{"compound": "Na5Fe2(CO3)2(PO4)2", "space_group": "Pm", "method": "r2SCAN+U shifted to the HSE06 gap", "static refractive index n(0)": 1.65, "electronic part of the relative permittivity (εel)": 2.72, "optical constant n at 589 nm": 1.69, "optical anisotropy Δn in the long-wavelength limit": 0.100, "birefringence Δn at 589 nm": 0.113, "direct optical absorption onset E_onset at 1 μm⁻¹ [eV]": 2.39}
{"compound": "ordered Cs0.5Na0.5PbCl3", "space_group": "R3, No. 146", "method": "r2SCAN+rVV10", "conduction-band effective mass parallel to the ab plane [mₑ]": 1.1, "c-axis electron effective mass [mₑ]": 0.71}
{"compound": "(10-1)-oriented La2NiAgZn surface", "space_group": "P21/m, No. 11", "system": "La termination above Ag", "method": "r2SCAN", "work function [eV]": 2.85}
{"compound": "Sr2Pd3AgZn4", "space_group": "P-4m2, No. 115", "method": "r2SCAN", "plasma energy ħω_p [eV]": 4.77, "RMS Fermi velocity [×10⁵ m/s]": 6.93, "ρ·λ [×10⁻¹⁶ Ω m²]": 15.7, "min. plasma freq. [eV]": 3.42, "maximum Drude plasma frequency [eV]": 5.32, "ρ0λ along the best axis [×10⁻¹⁶ Ω m²]": 12.9}
{"compound": "LaGaSnGe", "space_group": "Pmmm, No. 47", "system": "Sn-119 Moessbauer spectrometry", "method": "r2SCAN", "Sn isomer shift δ (vs. CaSnO3 or SnO2) [mm/s]": 2.34, "tin quadrupole splitting Δ [mm/s]": -1.42, "electric field gradient (EFG) Vzz at tin nuclei [×10²¹ V/m²]": 16.0, "asymmetry parameter of the electric field gradient at Sn": 0.66}
{"compound": "C11b Cr2Al", "system": "ε_biax = +0.8% in the (110) plane", "method": "PBEsol", "frequency of the lowest Γ-point optical mode (negative values denote imaginary frequencies) [1/cm]": 211.9}
{"compound": "NaSmS2", "space_group": "R-3m, No. 166", "method": "r2SCAN", "remark": "4f levels left out", "energy above hull (E_hull) [meV per atom]": 0.0, "volumetric mass density [g/cm³]": 4.16}
{"compound": "C15H8O7S", "space_group": "P-1, No. 2", "method": "r2SCAN+rVV10", "mh* at 11° from [1−10] [mₑ]": 6.0, "effective mass of holes at 15° to the c-axis [mₑ]": 33}
{"compound": "barysilite Pb8MnSi6O21", "method": "r2SCAN+U", "rms displacement of Pb along c at 298 K [Å]": 0.106, "u_rms,⊥c(Pb, 298 K) [Å]": 0.104, "rms displacement of Mn along c at 298 K [Å]": 0.085, "u_rms,⊥c(Mn, 298 K) [Å]": 0.091, "rms displacement of Si along c at 298 K [Å]": 0.077, "u_rms,⊥c(Si, 298 K) [Å]": 0.084}
{"compound": "Tl2GeO3", "space_group": "Cmc21, No. 36", "method": "r2SCAN+rVV10", "centroid of the Tl-projected phonon DOS [1/cm]": 60, "centroid of the Ge-projected phonon DOS [1/cm]": 283, "centroid of the O-projected phonon DOS [1/cm]": 405}
{"compound": "C10H7ClN4", "space_group": "P-1, No. 2", "method": "r2SCAN+rVV10", "C–H nearest-neighbor distance [Å]": 1.08, "dNN(N–N) [Å]": 1.13, "C–N nearest-neighbor distance [Å]": 1.30, "dNN(C–C) [Å]": 1.37, "C–Cl nearest-neighbor distance [Å]": 1.75}
{"compound": "VPS4", "space_group": "C2/m, No. 12", "method": "r2SCAN+rVV10", "E_exfol [meV/Å²]": 16.7, "exfoliation energy per atom [meV per atom]": 55, "IE (monolayer) [eV]": 5.88, "electron affinity of an isolated layer [eV]": 5.24}
{"compound": "cubic CdF2", "method": "r2SCAN", "static dielectric constant ε0": 7.9, "lab value": "static permittivity = 8 (cubic fluorite, radio-frequency impedance)"}
{"compound": "C10H10Cl6CoN2", "space_group": "P-1, No. 2", "method": "r2SCAN+rVV10", "⟨q_Bader⟩(N) [e]": -1.35, "⟨q_Bader⟩(H) [e]": 0.23, "⟨q_Bader⟩(Co) [e]": 1.15, "⟨q_Bader⟩(C) [e]": 0.24, "⟨q_Bader⟩(Cl) [e]": -0.53}
{"compound": "C7H7N5O2S", "space_group": "P-1", "method": "r2SCAN+rVV10", "mh* at 23° from [110] [mₑ]": 2.0, "mh* at 6° from [01−1] [mₑ]": 5.6, "mh* at 9° from [1−1−1] [mₑ]": 20}
{"compound": "AgZn2AlS4", "space_group": "I-42m, No. 121", "system": "ytterbium-for-silver substitution (Yb_Ag), in the growth limit that most favours this defect", "method": "r2SCAN with HSE06 band edges", "defect formation enthalpy with the Fermi energy at midgap [eV]": 1.30}